With DFT-PBEsol, we obtain for SrAgSb [P-6m2] an average volume per atom of 28.2 Å3/atom. As measured, SrAgSb (P63/mmc) has a volume of 27.93 Å³/atom (diffraction).
With DFT-r2SCAN, we obtain for NiPt<sub>2</sub>Zn [#123] an average volume per atom of 13.6 Å3/atom.
Calculations on BaMn2Ge2 [I4/mmm] with SevenNet-l3i5 (machine-learned potential) (remark: doubtful: it relaxed to a cell whose proportions differ from the given one's by over 8%) yield an average volume per atom of 21.1 Å3/atom.
With HSE06+D3, we obtain for Cs2Pt [P-3m1] an average volume per atom of 40.2 Å3/atom.